Task: estimate the r2SCAN result for NaPr₂OsO₆ in P2₁/c, no. 14.
Answer: C44 72.1 GPa, C55 54.6 GPa, C66 67.8 GPa, C15 -1.8 GPa, C25 -9.1 GPa and C35 9.8 GPa

Task: estimate the r2SCAN result for BaPt₆Ga₄ in P-6m2, no. 187.
Answer: shortest Pt–Ga bond length 2.55 Å and shortest Ba–Ga bond length 3.26 Å

Task: estimate the r2SCAN result for leonardsenite (MgAlF₅·2H₂O).
Answer: ΔE(VB1–VB2) 0.05 eV

Q: What does r2SCAN+SOC give for V₂O₅ in Cc, no. 9?
A: The σ/τ in the direction of maximum conductivity at zero doping and T = 900 K is 0.00013 ×10¹⁸ per Ω m s, the second-highest principal conductivity over scattering time at 900 K without doping is 5.2e-05 ×10¹⁸ per Ω m s and the smallest principal value of intrinsic σ/τ at 900 K is 3.4e-05 ×10¹⁸ per Ω m s.

Q: What does r2SCAN+rVV10 give for Sb2Se3 in C2/m (no spin)?
A: The heat of formation is -0.27 eV per atom.
In experiments on Sb2Se3 (Pnma), the formation enthalpy is -128 kJ/mol, or -0.265 eV per atom (at 298.15 K, by direct synthesis calorimetry).

Task: estimate the PBEsol result for Ca5S4Se in C2/m.
Answer: static dielectric constant ε_0 11.8

Task: estimate the r2SCAN result for Hf₃Zr₂N₄ in C2/m, no. 12.
Answer: heat of formation -1.73 eV per atom

Task: estimate the r2SCAN result for Zn6GeO8 in Fm-3m (at 6 GPa).
Answer: cell parameter a 9.177 Å, density 5.096 g cm⁻³, average nearest-neighbor distance 1.954 Å and ⟨d⟩ from the Zn site to its 4 NNs 1.941 Å

Q: What does HSE06 give for BiNi₂GaO₆ in R3, no. 146 ((11-20) biaxial strain, ε = -1.2%)?
A: The magnetization M is 0.20 μ_B/atom.

Task: estimate the LDA result for TaNbMo2Se8 in Cm (remark: doubtful: it includes the strain energy of another functional's geometry).
Answer: heat of formation -0.76 eV per atom

Q: What does r2SCAN give for zincblende AlSb ((110) biaxial strain, ε = +0.75%)?
A: The volume per atom is 29.8 Å³/atom.
Experimentally, unstrained AlSb (F-43m) has a volume of 28.86 Å³/atom (diffraction).

Q: What does r2SCAN+rVV10 give for Na3Pa2ZrTe6 in C2/m?
A: The protactinium 6d density of states at the Fermi energy per eV per protactinium atom is 0.43, the protactinium 5f density of states at the Fermi energy per eV per protactinium atom is 2.05, the zirconium 4d density of states at the Fermi energy per eV per zirconium atom is 0.79, the tellurium 5s density of states at the Fermi energy per eV per tellurium atom is 0.003 and the tellurium 5p density of states at the Fermi energy per eV per tellurium atom is 0.040.

Task: estimate the r2SCAN+rVV10 result for fcc Al(111) on cubic Lu₂O₃(110), coincidence cell 4 (remark: this method failed a lab check: work of separation).
Answer: ideal work of separation (W_sep) 1.19 J/m^2

Task: estimate the r2SCAN result for Mg₄Te₃Se in P-4m2, no. 115.
Answer: a-axis lattice thermal conductivity at 300 K (r2SCAN, phonon BTE) 12.47 W/(m·K), phonon thermal conductivity along b at 300 K from r²SCAN Boltzmann transport calculations 12.47 W/(m·K), lattice thermal conductivity κ_L in the c direction at 300 K from the phonon BTE with the r2SCAN functional 10.08 W/(m·K), MFP below which phonons contribute 50% of κ_lat at 300 K (r²SCAN, BTE) 101.7 nm, direction-averaged phonon thermal conductivity of the isotopically pure crystal at 300 K from the Boltzmann transport equation with r2SCAN 12.33 W/(m·K) and 4ph share of heat-carrying phonon scattering at T = 300 K in r2SCAN 16.1 %

Task: estimate the r2SCAN result for Nd₃Co₁₁B₄ in P6/mmm, no. 191.
Answer: heat of formation -0.19 eV per atom

Task: estimate the r2SCAN result for the XPS O 1s signal of monoclinic BaBiO₃ in C2/m, no. 12 (reference: IrO2, in space group 136).
Answer: core-level-to-VBM binding energy difference 528.46 eV, chemical shift of the core level -1.54 eV, initial-state contribution to the core-level shift -2.15 eV and screening correction to the initial-state core-level shift 0.61 eV